1. AlLaSrBaS5 in Ima2: an estimate of Ce³⁺'s light (PBEsol ΔSCF and a learned potential's force constants, scaled to measurement) estimated E_em (Ce³⁺, 5d→4f) 2.60 eV
2. GdK3I6 in C2: an estimate of Ce³⁺'s light (r²SCAN+U ΔSCF and a learned potential's force constants, scaled to measurement) estimated E_em (Ce³⁺, 5d→4f) 3.14 eV
3. SrSnP2O8 in C2/c: an estimate of Ce³⁺'s light (r²SCAN+U ΔSCF and a learned potential's force constants, scaled to measurement) estimated E_em (Ce³⁺, 5d→4f) 3.97 eV
4. Sr3Ga3Ge2TaO14 in P321: an estimate of Ce³⁺'s light (r²SCAN+U ΔSCF and a learned potential's force constants, scaled to measurement) estimated E_em (Ce³⁺, 5d→4f) 3.32 eV
5. RbGdSiC4N8 in I-4: an estimate of Ce³⁺'s light (PBEsol ΔSCF and a learned potential's force constants, scaled to measurement) estimated E_em (Ce³⁺, 5d→4f) 3.03 eV